DFT results

crystal  space group  system  theory  remark  result  observed
Rh3NiLa2Si4  P-4m2  -  DFT-r2SCAN  -  occupation n_4d per Rh atom 8.4; band center ε_4d − EF of occupied Rh states -3.03 eV; occupation n_3p per Si atom 2.8; band center ε_3p − EF of occupied Si states -3.43 eV  -
AgLaO2  R-3m  -  DFT-r2SCAN  -  Fröhlich coupling constant α for electrons 2.08; Eb (electron polaron) 103 meV; electron polaron mass 1.2 m₀; average LO phonon energy 48 meV  -
CdCu2GeSe3Te  Cm  -1% uniaxial strain along [010]  DFT-PBEsol  -  calculated E_gap 0.00 eV  -
GaMg4Y5  P4/mmm  -  DFT-r2SCAN  -  V/N 26.6 Å³/atom  -
NbTe4Br  C2/c  -  DFT-HSE06  -  calculated E_gap 0.69 eV  -
CeBaTl2Se4  P2/m  -  r2SCAN+rVV10  -  occupation n_4f per Ce atom 1.0; centre of gravity of the occupied Ce 4f states with respect to the top of the valence band -1.20 eV; occupation n_4p per Se atom 4.7; centre of gravity of the occupied Se 4p states with respect to the top of the valence band -1.98 eV  -
Pd4As  P-421c  -  DFT-r2SCAN  -  Pd 4d PDOS at EF (states/eV/Pd atom) 0.40; As 4s PDOS at EF (states/eV/As atom) 0.078; As 4p PDOS at EF (states/eV/As atom) 0.51  -
Pm-3m KZnF3(100) on F-43m CuI(110)  -  -  r2SCAN+rVV10 with HSE06 band edges  -  valence-band edge of KZnF3 above that of CuI -2.89 eV; conduction-band edge of KZnF3 above that of CuI 0.933 eV  -
Rh4SiP  R-3m  -  DFT-r2SCAN  -  450 nm reflectance 55 %; 550 nm reflectance 50 %; 633 nm reflectance 49 %; 650 nm reflectance 54 %  -
Al3AgY  I4mm  -  DFT-r2SCAN  -  G 46.6 GPa; Young's modulus (Y) 119 GPa; Poisson's ratio σ 0.28; mass per unit volume 4.71 g/cm^3; bulk modulus B 88.7 GPa; universal anisotropy index A^U 0.30  -
Rb6PuO6  R-3  -  r2SCAN+U  -  calculated direct gap Eg^dir 1.43 eV  -
ZrPt4Al3  R-3m  -  DFT-r2SCAN  -  DOS at the Fermi level 0.30 per eV per atom  -
Al4PbO7  C2/c  -  DFT-r2SCAN  with spin-orbit coupling  ΔE vs. competing phases 41 meV atom⁻¹  -
KZnO2Cl3  P21/c  -  r2SCAN+rVV10  -  Vzz at the K nucleus 1.25 ×10²¹ V/m²; EFG asymmetry parameter η at the K site 0.98; magnitude of the K quadrupole coupling constant 1.83 MHz; highest-frequency K NQR line 1.05 MHz; Vzz at the Zn nucleus -6.47 ×10²¹ V/m²; EFG asymmetry parameter η at the Zn site 0.77  -
BaAs2O6  C2/c  -  SevenNet-0 (machine-learned potential)  -  formation energy -1.77 eV/atom  -
a-SiO2/a-HfO2 (oxide layer: 50% B + 50% Ho)  -  -  DFT-r2SCAN  a learned potential made the glass  thickness increment Δt 2.28 Å; E_form per cation w.r.t. crystalline oxide -0.026 eV  -
orthorhombic ZnSiN2  Pna21  Zn migration by the vacancy mechanism, charge: 2, path: the easiest  HSE06 on a learned potential's paths  -  Em 0.89 eV  -
HfSiTe (hafnium silicon telluride)  P4/nmm  -  r2SCAN+rVV10  -  Re(ε) at 633 nm 8.7; imaginary part of the relative permittivity at 633 nm 9.5  -
LaBN2  P-1  gap: HSE06, wavelength: 589, thickness: 500  an independent-particle absorption spectrum (r2SCAN, shifted to HSE06's gap)  -  calculated energy of the absorption threshold above the fundamental gap 0.24 eV; refractive index n (λ = 589 nm) 2.51; 589 nm birefringence 0.179  -
InPd2BaSb  P4/nmm  -  DFT-HSE06  -  calculated band gap including spin-orbit coupling 0.00 eV  -
C26H24N2O6  P-1  -  r2SCAN+rVV10 shifted to the HSE06 gap  -  calculated offset of the absorption onset above the band gap 0.34 eV; direct absorption edge (α = 10 μm⁻¹) 3.48 eV; α at 589 nm (direct transitions only) 0.00 per μm; limiting efficiency of a 0.5-micrometre-thick solar cell based on the direct absorption spectrum 3.5 %  -
Th2IrI2  C2/m  -  r2SCAN+rVV10  -  average Bader volume of Th 23.6 Å^3; average Bader volume of Ir 30.9 Å^3; average Bader volume of I 45.0 Å^3  -
CdK3B5O10  P21/c  -  DFT-PBE  it relaxed far from the starting structure  formation energy -2.24 eV/atom  -
211 MAX phase vanadium aluminum carbide  -  -  vdW-DF-cx  -  lattice parameter a 2.884 Å; cell parameter along the c axis 13.062 Å  a = 2.911, c = 13.101 Å (single crystal, single-crystal X-ray diffraction)